Calculated properties

Crystal, Symmetry, Theory, Remark, Result, expt.
spinel CdCr2O4, Fd-3m, GGA-PBE, -, high-frequency dielectric constant 6.15, "electronic permittivity 4.6 (cubic spinel, single crystal, infrared reflectivity fit)"
Ca4NPSe, #63, HSE, -, high-frequency dielectric constant 6.07; n 2.46; double refraction 0.075; sub-bandgap reflectance 0.179; high-frequency polarizability α∞ 23.9 Å³ per formula unit, -
AuP2O6, C2/c, r2SCAN and HSE06, -, high-frequency dielectric constant 2.83; ionic contribution to the dielectric constant 2.23; n 1.68; double refraction 0.240; sub-bandgap reflectance 0.065; high-frequency polarizability α∞ 11.7 Å³ per formula unit, -
P2S3Se3Sn, #146, HSE, -, high-frequency dielectric constant 6.80; n 2.61; double refraction 0.559; sub-bandgap reflectance 0.199; high-frequency polarizability α∞ 34.7 Å³ per formula unit, -
F6Mg2V, #136, r2SCAN+U and HSE06, -, high-frequency dielectric constant 2.08; ionic contribution to the dielectric constant 2.71; n 1.44; double refraction 0.015; sub-bandgap reflectance 0.033; high-frequency polarizability α∞ 6.47 Å³ per formula unit, -
RbCa2Ta3O10, P4/mmm, HSE, -, high-frequency dielectric constant 3.63; n 1.91; double refraction 0.071; sub-bandgap reflectance 0.097; high-frequency polarizability α∞ 25.7 Å³ per formula unit, -
Ba2CoTeO6, Fm-3m, r2SCAN+U and HSE06, -, high-frequency dielectric constant 4.06; ionic contribution to the dielectric constant 11.8; n 2.01; double refraction 0.000; sub-bandgap reflectance 0.113; high-frequency polarizability α∞ 16.3 Å³ per formula unit, -
O2Rb2Sn, #19, r²SCAN, -, high-frequency dielectric constant 3.54; ionic contribution to the dielectric constant 5.11; n 1.88; double refraction 0.034; sub-bandgap reflectance 0.094; high-frequency polarizability α∞ 13.4 Å³ per formula unit, -
Ba2La4CuPtO10, Cmmm, HSE, -, high-frequency dielectric constant 4.65; n 2.16; double refraction 0.055; sub-bandgap reflectance 0.134; high-frequency polarizability α∞ 36.6 Å³ per formula unit, -
BiC4N4RbS4, #18, HSE, -, high-frequency dielectric constant 3.85; n 1.96; double refraction 0.331; sub-bandgap reflectance 0.105; high-frequency polarizability α∞ 33.7 Å³ per formula unit, -
K2Mn3(SO4)3(OH)2·2H2O, Cmc21, r2SCAN+U and HSE06, has imaginary modes, high-frequency dielectric constant 2.47; n 1.57; double refraction 0.013; sub-bandgap reflectance 0.049; high-frequency polarizability α∞ 27.2 Å³ per formula unit; highest LO frequency of the IR-active modes 3761 cm⁻¹, -
BaO2Zn, #63, r²SCAN, -, high-frequency dielectric constant 4.13; lowest zone-centre optical mode frequency 83 cm⁻¹; maximum zone-center phonon frequency with LO-TO splitting 661 cm⁻¹, -
GaO3Sc, #33, r²SCAN, -, high-frequency dielectric constant 4.00, -
Gd2Ge2O7, #1, HSE, -, high-frequency dielectric constant 3.53; n 1.88; double refraction 0.016; sub-bandgap reflectance 0.093; high-frequency polarizability α∞ 15.6 Å³ per formula unit, Gd2Ge2O7 (phase not stated): refractive index 1.922
O11RaTi5, #14, r2SCANh, -, high-frequency dielectric constant 5.08, -
Ca3Mo2O7, Cmc21, "PBEsol+U, on the structure from r2SCAN", -, high-frequency dielectric constant 5.84, -
As2BaGa2, #14, r2SCAN and r2SCAN+rVV10, -, high-frequency dielectric constant 11.5; ionic contribution to the dielectric constant 7.89; n 3.39; double refraction 0.455; sub-bandgap reflectance 0.297; high-frequency polarizability α∞ 23.6 Å³ per formula unit, -
AlMnSi, #107, HSE, -, high-frequency dielectric constant 16.7; n 4.09; double refraction 0.067; sub-bandgap reflectance 0.369; high-frequency polarizability α∞ 7.14 Å³ per formula unit, -
spinel ZnIn2O4, Fd-3m, HSE, -, high-frequency dielectric constant 3.90; n 1.98; double refraction 0.000; sub-bandgap reflectance 0.108; high-frequency polarizability α∞ 10.4 Å³ per formula unit, -
Bi2O9SrTa2, #41, HSE, -, high-frequency dielectric constant 4.79; n 2.19; double refraction 0.026; sub-bandgap reflectance 0.139; high-frequency polarizability α∞ 26.0 Å³ per formula unit, "Bi2O9SrTa2 (Cmc21): electronic permittivity 5.3, refractive index 2.25 (film, at 1064 nm)"
alpha-O6P2Zn, -, r²SCAN, -, high-frequency dielectric constant 2.77; ionic contribution to the dielectric constant 4.03; n 1.66; double refraction 0.019; sub-bandgap reflectance 0.062; high-frequency polarizability α∞ 9.05 Å³ per formula unit, O6P2Zn (amorphous): refractive index 1.526 (at 546.1 nm)
MgSe4Y2 spinel, -, r2SCAN and r2SCAN+rVV10, -, high-frequency dielectric constant 5.60; ionic contribution to the dielectric constant 6.53; n 2.37; double refraction 0.000; sub-bandgap reflectance 0.165; high-frequency polarizability α∞ 28.1 Å³ per formula unit, -
MnO24P6Sb3, #1, HSE, -, high-frequency dielectric constant 2.79; n 1.67; double refraction 0.037; sub-bandgap reflectance 0.063; high-frequency polarizability α∞ 39.5 Å³ per formula unit, -
Cu3Ga2(SeO3)6, P21/c, HSE, -, high-frequency dielectric constant 3.55; n 1.89; double refraction 0.088; sub-bandgap reflectance 0.094; high-frequency polarizability α∞ 41.8 Å³ per formula unit, -